Experimentally, ZnS (F-43m) has a band gap of 3.54 eV (β, 300 K). At the r²SCAN level, zinc-blende ZnS in F-43m shows a calculated bandgap of 2.69 eV.
According to r²SCAN+rVV10, WMoTe3Se in P3m1 has an average on-site IFC (W) of 299 N/m, an average on-site IFC (Mo) of 283 N/m, an average on-site IFC (Te) of 174 N/m and an average on-site IFC (Se) of 176 N/m.
When HfO2 (monoclinic, P21/c) is measured, the smallest direct gap is 5.61 eV (powder, 300 K, diffuse reflectance). At the HSE06 level, HfO2 in P42/nmc shows a calculated minimum direct energy gap of 6.451 eV.
At the r²SCAN+U level, orthorhombic Ba2MnNbO6 in Pnma, no. 62 shows an E_f of -3.01 eV atom⁻¹.
According to r²SCAN, NaLiB2N2H10 in P-1 has a rate of change of the band gap with pressure of 36.4 meV/GPa, a calculated ∂Eg/∂(ln V) of -0.53 eV, a calculated rate of change of the minimum vertical gap with the natural logarithm of volume of -0.87 eV and a B of 14.6 GPa.
At the r²SCAN level, orthorhombic Sr2IrAgAl4 in Amm2, no. 38 shows an incompressibility of 55 GPa.
According to r²SCAN with HSE06 band edges, the oxygen vacancy in orthorhombic Sr2ScGaO5 in Ima2, no. 46 (Wyckoff position 8c at (0.01, 0.75, 0.25), growth conditions giving the defect its lowest formation energy) (remark: further charges may be stable) has a formation energy in the +2 charge state with the Fermi level at the valence band maximum of -4.02 eV, a formation energy in the +1 charge state with the Fermi level at the valence band maximum of -0.98 eV and a formation energy in the 0 charge state with the Fermi level at the valence band maximum of 3.09 eV.
According to r²SCAN, triclinic MgTaF6 in P-1, no. 2 has an average QTAIM atomic volume of Mg of 4.5 Å^3, an average QTAIM atomic volume of Ta of 11.3 Å^3 and an average QTAIM atomic volume of F of 15.5 Å^3.
According to r²SCAN+D3(BJ), AuCuGa2Se4 in I-4 has a calculated bandgap of 0.23 eV.
At the r²SCAN+rVV10 level, triclinic C6H9ClN2 in P-1, no. 2 shows an electron effective mass m* of 2.00 m₀.
According to r²SCAN, tetragonal ScTi2Ga2 in P4/mbm, no. 127 has a ρλ along the worst axis of 31.8 ×10⁻¹⁶ Ω m².
At the r²SCAN+rVV10 level, anti-bixbyite Mg3P2(110) covered by cubic ZnGa2O4(110) shows a work of separation (WoS) of 2.08 J/m^2, a shortest distance across the interface of 1.95 Å and an interfacial dipole of 1.39 eV.
According to r²SCAN+rVV10 shifted to the HSE06 gap, monoclinic KBSe3 in Cc, no. 9 has an index of refraction at 589 nm along a principal axis tilted 9° from a of 2.19, an index of refraction for b-polarized light (589 nm) of 2.29 and a refractive index at 589 nm for light polarized nearly perpendicular to the ab plane of 2.68.
At the the study of a defect (r²SCAN+rVV10, along one configuration coordinate) level, Na on Cd's site in Bi2Cd3I12 in P-31m shows a width of the acceptor-related luminescence band at room temperature of 0.52 eV and a defect electron-phonon coupling strength (Huang-Rhys S) of 81.5.
According to r²SCAN+rVV10, tetragonal CoSn2(100) covered by rhombohedral Bi3Se4(0001) has a work of separation (WoS) of 0.42 J/m^2, a shortest distance across the interface of 2.86 Å and a contact potential Vc of 0.02 eV.
Experiment gives MoO3(H2O)2 (sidwillite, P21/c) a refractive index of 2.38 (at 589 nm, greatest principal value). According to r²SCAN+rVV10 shifted to the HSE06 gap, monoclinic MoO2(OH)2·H2O in Pc, no. 7 has a long-wavelength index of refraction of 1.93, an electronic contribution to the dielectric constant of 3.73, an index of refraction n for 589 nm light of 1.99, a Δn (long-wavelength limit) of 0.083, a 589 nm birefringence of 0.093 and a νd of 22.
At the r²SCAN level, tetragonal MgTaN2 in P4/mmm, no. 123 shows an orbital-resolved DOS at EF for Ta 5d (eV⁻¹ per Ta atom) of 0.51 and an orbital-resolved DOS at EF for N 2p (eV⁻¹ per N atom) of 0.069.
Measurements on MgTi2O5 (Cmcm) find a bulk modulus of 165 GPa (karrooite (pseudobrookite type), ordered cations, K' fixed at 4, high-pressure X-ray diffraction). At the r²SCAN level, MgTi2O5 in Cmcm shows an incompressibility of 102 GPa.
At the r²SCAN level, ZnHfRuO6 in P-1 shows an E_f of -1.97 eV atom⁻¹.
According to r²SCAN+rVV10 shifted to the HSE06 gap, triclinic C16H12N2O6Zn in P-1, no. 2 has a long-wavelength index of refraction of 1.80, an electronic contribution to the dielectric constant of 3.25, an index of refraction n for 589 nm light of 1.87, a Δn (long-wavelength limit) of 0.359, a 589 nm birefringence of 0.428 and a νd of 16.
At the rVV10 level, rhombohedral NaInO2 in R-3m, no. 166 shows an E_f of -1.79 eV atom⁻¹.
At the r²SCAN level, the (10-13) surface of Nb2Fe3Al in P63/mmc shows a surface energy γ of 2.64 J/m^2.
According to r²SCAN, tetragonal PbLa2S4 in I-42d, no. 122 has a mass density of 5.95 g cm⁻³, an energy relative to the most stable decomposition products of 14 meV/atom and a crystal binding energy relative to isolated atoms of 5.19 eV atom⁻¹.
According to r²SCAN+U, rhombohedral SrCoF6 in R-3, no. 148 has an average QTAIM atomic volume of Sr of 17.7 Å^3, an average QTAIM atomic volume of Co of 6.1 Å^3 and an average QTAIM atomic volume of F of 14.3 Å^3.